HSE06+SOC predicts that free holes in CuGaTeSe (space group I2_12_12_1, #24) has a Seebeck coefficient at 600 K and a carrier concentration of 1e+18 cm⁻³ of 553 μV/K, a Seebeck coefficient at 600 K and a carrier concentration of 1e+19 cm⁻³ of 358 μV/K, a Seebeck coefficient at 600 K and a carrier concentration of 1e+20 cm⁻³ of 184 μV/K and a Seebeck coefficient at 600 K and a carrier concentration of 1e+21 cm⁻³ of 78 μV/K.
HSE06 gives Gd substituting for Ti in Al4TiO8 (space group C2/m, #12) (remark: further charges may be stable; 4f levels left out) a (0/1−) level relative to the valence band maximum of 1.01 eV and a (0/1−) level's depth below the conduction band minimum of 3.17 eV.
PBEsol gives Ti4TaCu3 (space group P4/mmm, #123) a lowest q = 0 optical phonon frequency ν_opt (minus sign if imaginary) of 58.06 1/cm.
r²SCAN with HSE06 band edges gives a Hg-on-Cu antisite defect in stannite Cu2HgGeS4 (space group I-42m, #121) (remark: further charges may be stable) a (1+/0) level relative to the valence band maximum of 1.08 eV and a (1+/0) level's depth below the conduction band minimum of 0.01 eV.
r²SCAN+rVV10 predicts that AgGaTe2 (space group P2_1/c, #14) has a 46 component of the elastic stiffness tensor in Voigt notation of -2.4 GPa.
PBEsol gives Ce2Co2SiGeH2 (space group P4mm) a formation energy per atom of -0.69 eV per atom.
r²SCANh gives TiO2-II (space group Pbcn, #60) a calculated band gap Eg of 3.94 eV. Measurements on TiO2 (Pbcn) find a band gap of 3.18 eV (powder, nanostructure, valence-loss EELS and UV-VIS diffuse reflectance).
r²SCAN+rVV10 predicts that a MgPd(110) [Pm-3m]/Ba2PCl(10-14) [R-3m] stack (remark: this method failed a lab check: work of separation) has a work of separation per unit area of 1.09 J m⁻².
r²SCAN+SOC gives Nb2Co2Ir (space group P4/mbm) a magnetocrystalline anisotropy coefficient of -0.95 MJ/m³ and a MAE of -0.21 meV per magnetic atom.
r²SCAN predicts that Ac2BiH3 (space group C2/m, #12) has a nearest-neighbour H–H distance of 2.35 Å, a NN Ac–H separation of 2.43 Å and a NN Ac–Bi separation of 3.43 Å.
HSE06 gives holes in DyCuSn (space group P63mc) a Seebeck coefficient at 600 K and a carrier concentration of 1e+18 cm⁻³ of -19 μV/K, a Seebeck coefficient at 600 K and a carrier concentration of 1e+19 cm⁻³ of -19 μV/K, a Seebeck coefficient at 600 K and a carrier concentration of 1e+20 cm⁻³ of -18 μV/K and a Seebeck coefficient at 600 K and a carrier concentration of 1e+21 cm⁻³ of 5 μV/K.
r²SCAN predicts that Sn-119 Mossbauer data on Zr2SnP (space group R3m, #160) has a Sn isomer shift relative to CaSnO3 or SnO2 of 2.04 mm/s, a Sn quadrupole splitting of 2.08 mm/s, a Vzz(Sn) of -25.1 ×10²¹ V/m² and a Sn quadrupolar asymmetry parameter ηQ of 0.00.